CuAu-type In0.5Ga0.5As, +3% strain along [001], no Poisson relaxation by HSE => calculated smallest direct gap 0.411 eV, energy relative to the unstrained cell 6.848 meV/atom, uniaxial stress, positive in tension 2.917 GPa [observed: unstrained In0.5Ga0.5As (alloy, F-43m): band gap = 0.81 eV]
BaTb2S4 in Pnma, at T = 300 K by r2SCAN+rVV10 => lattice thermal conductivity (a) 2.4 W/(m K), lattice thermal conductivity (b) 5.3 W/(m K), lattice thermal conductivity (c) 2.7 W/(m K)
ternary skutterudite Ge3Ir2S3 by HSE => calculated band gap 1.59 eV
1T-SnSe2 in P-3m1, Au substituting for Sn, 1 in 9 by r²SCAN (remark: doubtful: the cells may differ in a second way, such as a distortion that only some of them made, so their differences needn't come from the stated change) => calculated widest gap near the Fermi level 0.763 eV, calculated gap between filled and empty levels 0.000 eV [observed: undoped SnSe2 (1T layered hexagonal (trigonal), P-3m1): band gap = 1.0 eV (optical absorption)]
CsKUBr6 in F-43m by PBEsol+U => largest spin moment on one atom 2.118 μB
La6P2TeS3 in C2/m by r2SCAN+rVV10 => permittivity at 633 nm (ε1) 2.1, permittivity at 633 nm (ε2) 1.4
AcSnGe in Cmcm, (111) face, alternative termination by r²SCAN => surface energy 0.66 J/m2
Ca4MgIn in C2/m by r²SCAN => unscreened plasma energy of free electrons 3.96 eV, least unscreened plasma energy over polarisations 2.84 eV, lowest plasmon 9.64 eV, plasmonic quality −ε1/ε2 at 633 nm 1.7, sunlight absorbed by an opaque piece 30 %, daylight through a 10 nm film 54 %